According to r²SCAN+SOC, TiWRhCu (P4mm) has a volume of 14.3 Å³/atom.
At the GFN1-xTB (tight binding) level, hexagonal InN shows a volume of 17.4 Å³/atom. When it is measured, the volume is 15.39 Å³/atom (diffraction).
At the DFT-r2SCAN level, PtAg (I4$_1$/amd) shows a volume of 16.2 Å³/atom.
According to DFT-r2SCAN, Sr4In3Ge4 (C2/m) has a volume of 27.3 Å³/atom.
According to r²SCAN+rVV10, CsZr$_2$Cl$_9$ (R3m) has a volume of 34.3 Å³/atom.
At the DFT (LDA) level, TlBiS$_2$ (R$\bar{3}$m) (at 6 GPa) shows a volume of 23.0 Å³/atom. When TlBiS2 (R-3m) at ambient pressure is measured, the volume is 26.59 Å³/atom (295 K, diffraction).
At the r²SCAN+rVV10 level, K2SnBi (Pbcm) shows a volume of 36.4 Å³/atom.
At the DFT-PBEsol level, Li$_4$Ag$_2$Te$_3$ (P$\bar{3}$m1) shows a volume of 22.9 Å³/atom.